Calculated properties

1. potassium bismuth sulfide (KBiS2) in R-3m: PET-OMAD-S (machine-learned potential) entropy at 298.15 K 152.96 J/(mol K)
2. rutile magnesium fluoride (MgF2): DFT-PBEsol entropy at 298.15 K 58.38 J/(mol K); vs observed: standard entropy = 57.26 J/(mol K) (298 K)
3. zinc blende beryllium telluride (BeTe), at 2 GPa: DFT-PBEsol mean linear expansion coefficient α at 300 K 6.143 ×10⁻⁶ K⁻¹, macroscopic Grüneisen parameter at 300 K 0.802, CP(T = 300 K) 40.62 J/(mol K), entropy at 298.15 K 51.80 J/(mol K); vs observed: BeTe (F-43m) at ambient pressure: linear thermal expansion coefficient = 7.66 10⁻⁶/K (300 K, handbook value)
4. MgRu2Sb in Fm-3m: PBEsol, harmonic vibrational entropy at 298 K (PBEsol) 118.0 J/(mol K), PBEsol frequency of the softest cell-doubling mode (negative values denote imaginary modes) 108 cm⁻¹, PBEsol maximum zone-center phonon frequency without the nonanalytic term 312 cm⁻¹, centroid of the PBEsol phonon density of states 194 cm⁻¹, phonon zero-point energy (ZPE) with the PBEsol functional 36.2 meV/atom, top-to-bottom frequency ratio of the lowest-lying gap in the PBEsol phonon spectrum (1 when there is no gap) 1.43
5. rock salt lead(II) selenide (PbSe): DFT-PBEsol mean linear expansion coefficient α at 300 K 18.27 ×10⁻⁶ K⁻¹, macroscopic Grüneisen parameter at 300 K 2.055, CP(T = 300 K) 50.78 J/(mol K), entropy at 298.15 K 100.48 J/(mol K); vs observed: linear thermal expansion coefficient = 19.4 10⁻⁶/K (298 K), Grüneisen parameter = 1.65 (NaCl type), heat capacity = 50 J/(mol K) (cubic, single crystal), standard entropy = 102.5 J/(mol K) (298 K)
6. antifluorite Rb2Se in Fm-3m: DFT-PBEsol mean linear expansion coefficient α at 300 K 28.20 ×10⁻⁶ K⁻¹, macroscopic Grüneisen parameter at 300 K 1.344, CP(T = 300 K) 76.44 J/(mol K), entropy at 298.15 K 155.76 J/(mol K); vs observed: heat capacity = 74.7 J/(mol K) (powder, 298.15 K, from fit to data at 310-800 K, differential scanning calorimetry)
7. fluorite-type PtSn2 in Fm-3m: DFT-PBEsol minimum optical phonon frequency ω_min at the Γ point (imaginary modes negative) 131.3 cm⁻¹, mean linear expansion coefficient α at 300 K 11.49 ×10⁻⁶ K⁻¹, macroscopic Grüneisen parameter at 300 K 2.040, CP(T = 300 K) 75.12 J/(mol K), entropy at 298.15 K 128.49 J/(mol K)
8. matlockite-type BaFBr in P4/nmm: DFT-PBEsol minimum optical phonon frequency ω_min at the Γ point (imaginary modes negative) 73.54 cm⁻¹, mean linear expansion coefficient α at 300 K 22.28 ×10⁻⁶ K⁻¹, macroscopic Grüneisen parameter at 300 K 1.781, CP(T = 300 K) 74.22 J/(mol K), entropy at 298.15 K 118.50 J/(mol K)
9. Sc3Rh2Au in P-3m1: DFT-PBEsol mean linear expansion coefficient α at 300 K 11.05 ×10⁻⁶ K⁻¹, macroscopic Grüneisen parameter at 300 K 1.960, CP(T = 300 K) 147.72 J/(mol K), entropy at 298.15 K 228.06 J/(mol K)
10. WC-type TaC in P-6m2: DFT-PBEsol minimum optical phonon frequency ω_min at the Γ point (imaginary modes negative) 505.2 cm⁻¹, mean linear expansion coefficient α at 300 K 6.428 ×10⁻⁶ K⁻¹, linear thermal expansion coefficient perpendicular to the c axis at 300 K 6.146 ×10⁻⁶ K⁻¹, c-axis coefficient of thermal expansion (CTE) at 300 K 6.994 ×10⁻⁶ K⁻¹, macroscopic Grüneisen parameter at 300 K 2.013, CP(T = 300 K) 40.76 J/(mol K); vs observed: TaC (B1 (NaCl), Fm-3m): linear thermal expansion coefficient = 6.3 10⁻⁶/K (MC_x); TaC (Fm-3m): heat capacity = 8.764 cal/(mol K) (extrapolated to 298.15 K; 6.26% total carbon, free carbon content uncertain, low-temperature calorimetry); TaC (fcc, Fm-3m): linear thermal expansion coefficient = 6.3 10⁻⁶/K
11. BaPbW2O8 in I-4: DFT-PBEsol one-third of the trace of the high-frequency dielectric tensor 4.294, mean linear expansion coefficient α at 300 K 14.88 ×10⁻⁶ K⁻¹, macroscopic Grüneisen parameter at 300 K 1.450, CP(T = 300 K) 239.2 J/(mol K), entropy at 298.15 K 324.2 J/(mol K), isotropically averaged refractive index n(λ → ∞) 2.072
12. Sr4Se3S in Pm-3m: DFT-PBEsol one-third of the trace of the high-frequency dielectric tensor 5.277, mean linear expansion coefficient α at 300 K 14.47 ×10⁻⁶ K⁻¹, macroscopic Grüneisen parameter at 300 K 1.486, CP(T = 300 K) 196.72 J/(mol K), entropy at 298.15 K 312.80 J/(mol K), isotropically averaged refractive index n(λ → ∞) 2.297